NdPO4(001) covered by Zr2Si(001) / r²SCAN+rVV10 (remark: this method failed a lab check: work of separation) / ideal work of separation 1.56 J/m^2
trigonal ScNb2N2 (scandium niobium nitride) (space group P-3m1) / r²SCAN+D4 / mass density 6.90 g/cm^3 / decomposition energy (negative if stable) 90 meV per atom / Fermi-level density of states 0.49 per eV per atom
monoclinic Y3Cu2Si4 (yttrium copper silicide) (space group C2/m) / r2SCAN / interband ε2 at 3 eV 11 / interband ε2 at 5 eV 9.8
crystalline Sc3Zr on a-ZrO2, with 4.5 O/nm² at the interface / r²SCAN with HSE06 band edges (remark: a learned potential made the glass; doubtful) / hole barrier height 4.401 eV
orthorhombic Sn2PbZnSeTe3 (space group Amm2) / r2SCAN (remark: doubtful: the gap is so narrow that the bands may be crossed or inverted) / calculated Eg 0.12 eV
hexagonal BaHfSi3O9 (space group P-6c2), oxygen vacancy defect, Wyckoff position 6k (0.42, 0.28, 0.25) / r²SCAN with HSE06 band edges / emission linewidth at room temperature for electron capture by the +2 charge state 0.87 eV
Sr5Bi2O2 (space group P4/mmm) / r²SCAN+rVV10 and r²SCAN / conduction-band Fröhlich electron–phonon coupling constant 0.995 / electron polaron binding energy 27 meV / effective mass of the electron polaron 0.27 m_0 / Fröhlich polaron coupling constant for holes 1.04 / Eb (hole polaron) 27 meV / hole-polaron mass m_pol 0.36 m_0
orthorhombic Ti-In-Bi compound Ti4InBi (space group Cmmm) / r2SCAN / reflectance at 450 nm 50 % / reflectance at 550 nm 51 % / reflectance at 633 nm 53 % / reflectance at 650 nm 53 %
Na2Pd(NO3)4 (space group P21/c) / r2SCAN / electron effective mass me* at 2° from a 41 m_0
monoclinic Y2Nb4Ga3C3 (yttrium niobium gallium carbide) (space group C2/c) / r2SCAN / dNN(Nb–C) 2.16 Å / dNN(Y–C) 2.49 Å / nearest-neighbour Ga–Ga distance 2.81 Å
orthorhombic Ir-In-Ga compound Ir2In2Ga (space group Ibam) / r2SCAN / interband ε2 at 0.5 eV 57 / interband ε2 at 0.75 eV 43 / interband ε2 at 1 eV 24 / interband ε2 at 1.25 eV 16 / interband ε2 at 1.5 eV 13 / interband ε2 at 2 eV 14
B2 TlBr / LDA / calculated smallest direct gap 1.36 eV [observed: smallest direct gap = 3.05 eV (optical)]
NaCl-type GdSb / r²SCAN+rVV10 / interband ε2 at 0.5 eV 1.2 / interband ε2 at 0.75 eV 4.5 / interband ε2 at 1 eV 14 / interband ε2 at 1.25 eV 16 / interband ε2 at 1.5 eV 14 / interband ε2 at 2 eV 13
triclinic C7H13Cl2Mo2NO6 (space group P-1) / r²SCAN+rVV10 / Bader partial charge averaged over N sites -1.36 e / Bader partial charge averaged over H sites 0.16 e / Bader partial charge averaged over Mo sites 2.38 e / Bader partial charge averaged over C sites 0.27 e / Bader partial charge averaged over O sites -1.03 e / Bader partial charge averaged over Cl sites -0.63 e
Pd2CuAl4 (space group P4/mmm) / r2SCAN (remark: metallic, and in good metals electrons carry most of the heat) / electronic heat conductivity λe at room temperature by the Wiedemann–Franz–Lorenz law 99 W/(m K) / bulk modulus divided by modulus of rigidity 2.61 / longitudinal acoustic velocity 5.88 km/s / vt 2.96 km/s / mean sound velocity vm 3.32 km/s / Debye characteristic temperature 400 K / minimum lattice thermal conductivity 1.1 W/(m K)
orthorhombic Mn2IrB2 (manganese iridium boride) (space group Cmmm) / optB88-vdW / net spin moment 1.03 Bohr magnetons per atom
orthorhombic Sr-Pt-Ga compound SrPt2Ga5 (space group Immm) / r2SCAN / C_abs/V of a small sphere in water (400–700 nm) 17 μm²/μm³ / C_abs/V of a small sphere in water (700–1350 nm) 4.1 μm²/μm³
Mg14NiVO16 (space group P4/mmm) / r²SCAN+U / isochoric specific heat capacity (298 K) 0.838 J/g·K
tetragonal K2MgH4 (potassium magnesium hydride) (space group I4/mmm), copper atom occupying a magnesium lattice site / r²SCAN with HSE06 band edges (remark: further charges may be stable) / ZPL energy for hole capture by the 0 charge state 2.42 eV / reorganization energy for hole capture by the q = 0 defect 1.65 eV
Tl4YCl7 (space group C2/m) / HSE06 / calculated Eg 3.90 eV
trigonal EuAt2 (space group P-3m1) / r²SCAN+rVV10 / K0 13 GPa
PbGaO(BO3) (space group Pnma) / r2SCAN / avg. on-site spring constant k of Pb 144 N/m / avg. on-site spring constant k of Ga 284 N/m / avg. on-site spring constant k of B 604 N/m / avg. on-site spring constant k of O 302 N/m
orthorhombic BaYCuSe3 (barium yttrium copper selenide) (space group Cmcm) / r²SCAN+rVV10 / enthalpy of formation -1.86 eV per atom
tetragonal Ag8P (silver phosphide) (space group I4/mmm) / r2SCAN / interband ε2 at 0.5 eV 68 / interband ε2 at 0.75 eV 69 / interband ε2 at 1 eV 62 / interband ε2 at 1.25 eV 42 / interband ε2 at 1.5 eV 25 / interband ε2 at 2 eV 13
LaAuGe3 (space group I4mm) / r2SCAN / interband ε2 at 3 eV 16 / interband ε2 at 5 eV 6.1
amorphous In0.5Hf0.24Zn0.14Sn0.12O1.61 / r²SCAN+rVV10 (remark: a learned potential made the glass) / 300 K min. thermal conductivity (Cahill-Pohl) 0.85 W/(m K) / Cahill minimum lattice thermal conductivity κ_min at high temperature 0.94 W/(m K) / compressional wave velocity 4.70 km/s / transverse sound velocity 2.30 km/s
BaInGaF6 (space group P3m1), F vacancy, site 3d at 0.51 0.49 0.9, in the growth that favours it most / r²SCAN with HSE06 band edges / formation energy E_f of the defect with charge +1 for a Fermi level at the top of the valence band -0.79 eV / formation energy E_f of the defect with charge 0 for a Fermi level at the top of the valence band 1.48 eV / formation energy E_f of the defect with charge -1 for a Fermi level at the top of the valence band 4.02 eV
tetragonal MnSe (manganese selenide) (space group P4/nmm) / r²SCAN+rVV10 / mean Mn Bader volume 14.0 Å³ / mean Se Bader volume 32.3 Å³
orthorhombic Ta-Mn compound Ta3Mn (space group Cmmm) / r2SCAN / cell volume per atom 16.2 A^3/atom
triclinic C11H6ClMnO4S (space group P-1) / r²SCAN+rVV10 / K0 11 GPa
orthorhombic Cu2Bi2ZrO4SeS (space group Cmcm) / r2SCAN / calculated Eg (direct) 0.908 eV
tetragonal Al4CN2O (space group I-42m), under 9 GPa / DD-r²SCANH / calculated Eg (direct) 4.354 eV